Simulation summary

According to DFT-PBE, Ga3Pt5 [Cmmm] has a ρ of 16.07 g cm⁻³, an energy above the convex hull of competing phases of 8 meV/atom, an E_coh of 4.99 eV/atom and a total DOS at the Fermi energy of 0.35 per eV per atom.
At the DFT-HSE06 level, K3Lu3Pt2S10 [Cm] shows a computed energy gap of 2.16 eV.
At the DFT-HSE06 level, CdO4Te [I4_1md] shows a computed energy gap of 0.69 eV.
According to PW91, Sr2SbNbO6 [Pmm2] has a hole effective mass mh* harmonically averaged over directions of 0.839 m₀.
At the DFT-r2SCAN level, Sr2Fe3O3Se2 [Pbam] shows a V/N of 15.8 Å^3/atom.
At the MACE-MPA-0+D3(BJ) (machine-learned potential) level, ordered SnS1.25Se0.75 [P3m1] shows a bulk modulus B of 34 GPa.
According to r2SCAN, a solid solution of 28 mol% GaSb in AlSb, Zn-doped at a level of 10^19.35 cm⁻³, grown under hydrogen (10^−1 bar, 700 °C, anion share 0.4) and thermally annealed at 450 °C has a base-10 logarithm of the hole concentration per cm³ of 19.35, a common logarithm of the compensating charge per cubic centimetre of 12.63 and a supersaturation Δμ of -0.467 eV.
At the DFT (LDA) level, ordered Ta0.5Nb0.5Ru3 [P4/mmm] (biaxially strained by +0.8% in the (001) plane) (remark: doubtful) shows an elastic strain energy of 1.773 meV/atom.
According to GW (G0W0@PBE), BeTe [F-43m] ([111] axis strained by +2%, remaining dimensions unchanged) has a computed energy gap of 2.73 eV. When unstrained BeTe (F-43m) is measured, the band gap is 2.8 eV.
According to HSE06+D3, HfGeTe4 [Pmn21] has a computed energy gap of 0.86 eV. When HfGeTe4 (Cmc21) is measured, the band gap is 0.6 eV (UV-vis-NIR absorption).
According to DFT-r2SCAN, La2LiO6V [P2_1/c] has a static dielectric constant κ of 51.0.
According to DFT-r2SCAN, Al8Cu4Np [I4/mmm] has a V/N of 15.0 Å^3/atom.
At the GFN1-xTB (tight binding) level, wurtzite CSi (biaxially strained by +4.5% in the (10-10) plane) shows a computed lowest direct band-gap energy E_dir of 3.818 eV. Measurements on unstrained CSi (cubic, F-43m) find a smallest direct gap of 6.0 eV (300 K).
According to DFT-r2SCAN, Ca3ReN3 [P63/m] has a V/N of 17.1 Å^3/atom.
According to MACE-MPA-0 (machine-learned potential), C7GeSi6Sn2 [P3m1] has a lowest ω_opt(Γ) (< 0 if imaginary) of 39.89 cm^-1.
According to DFT-r2SCAN, Be2F8K3Li [P-3m1] has a ρ of 2.73 g cm⁻³, an energy above the convex hull of competing phases of 2 meV/atom and an E_coh of 4.67 eV/atom.